* tetragonal Ba4Sb2Te (No. 122), (1 0 0) slab: RPBE DFT-RPBE adsorption energy E_ad of molecularly adsorbed N2 -0.10 eV
* Ba4CoNbO8 (Cmmm), (010) surface, ending in O over Ba2O, from the bulk band edges: r2SCAN+U surface electron affinity (EA) 1.40 eV
* tetragonal LiZn2InTe4 (No. 121): r2SCAN+rVV10 magnetic moment 0.00 μ_B/atom
* orthorhombic Sr6Ca5Mg (No. 71): r²SCAN ⟨q_Bader⟩(Sr) 0.88 e, ⟨q_Bader⟩(Ca) -0.64 e, ⟨q_Bader⟩(Mg) -2.05 e
* orthorhombic ZrTa2NbB4 (No. 25): r²SCAN B 2p electron count per atom (filled states) 2.5, DOS-weighted average of E − E_F over occupied B 2p states -4.02 eV
* trigonal SnB2O3F2 (No. 157): EV93 directionally averaged hole effective mass (harmonic mean) 1.596 m_0
* Ag3AsS3 (R3c): r²SCAN enthalpy of formation -0.17 eV/atom; vs measured: formation enthalpy = -111 kJ/mol (by high-temperature calorimetry)
* rhombohedral Ga2SeS (No. 160), two-dimensional crystal, 3 ML: r2SCAN+D3(BJ) avg. NN distance r_NN 2.393 Å, distance between the outermost atomic planes 20.53 Å, average interlayer distance d 7.933 Å
* tetragonal Nb4GaGe (No. 124): r²SCAN elastic modulus c11 295 GPa, elastic modulus c12 118 GPa, elastic modulus c13 141 GPa, elastic modulus c33 265 GPa, elastic modulus c44 124 GPa, elastic modulus c66 112 GPa
* trigonal Cs3NaCr2O8 (No. 164): r²SCAN DOS effective mass m_d* of the conduction band 11 m_0, effective density of states in the conduction band at 300 K 9.5e+20 cm⁻³, energy distance from the lowest conduction band to the next 0.01 eV, hole effective mass 5.8 m_0, density of states effective mass of holes 8.1 m_0, valence-band effective DOS at 300 K 5.8e+20 cm⁻³
* orthorhombic YAsS (No. 62): r²SCAN absorptive part of the interband relative permittivity at 3 eV 8.4, absorptive part of the interband relative permittivity at 5 eV 9.3
* tetragonal Ag2MgGeO4 (No. 82), conduction electrons: r2SCAN with spin–orbit coupling (remark: The undoped crystal's own electrons and holes change the coefficient by 10 μV/K or more up to 10¹⁸ per cm³ at 900 K, and the second set's often at heavier doping and lower temperature too. Those values hang on the gap, and on giving electrons and holes the same relaxation time. r2SCAN usually makes a gap too narrow. HSE06 gives these bands a gap of 1.93 eV) max. power factor/τ (T = 300 K) 2.3 ×10¹⁰ W/(m K² s), max. power factor/τ (T = 600 K) 6.3 ×10¹⁰ W/(m K² s), max. power factor/τ (T = 900 K) 11 ×10¹⁰ W/(m K² s)